Compound & Symmetry & Functional & Remark & Result & measured \\
\hline
tetragonal Co4 Fe4 Mn1 Ni1 & P4mm & PBEsol & doubtful & DOS within ~0.2 eV of EF 1.344 states/eV per atom; DOS spin polarization near EF -0.69 % & - \\
MgGa2 & P-62m & LDA & - & DOS within ~0.2 eV of EF 0.384 states/eV per atom & - \\
tetragonal Au4 Cr1 & I4/m & HISS & not the ground state & DOS within ~0.2 eV of EF 0.256 states/eV per atom; DOS spin polarization near EF 6.55 %; maximum spin magnetic moment on a single atom 4.243 μ_B & ordered moment = 3.2 μB (Au4X structure, for Cr, literature magnetic measurement) \\
orthorhombic In4 N1 Sb3 & I222 & PBEsol & doubtful: the k-mesh, or the interpolation on it, may be too coarse & DOS within ~0.2 eV of EF 0.479 states/eV per atom & - \\